La3Os2O10 (C2/m, Z = 2, diffraction) | experimental | cell volume V 395.2 Å³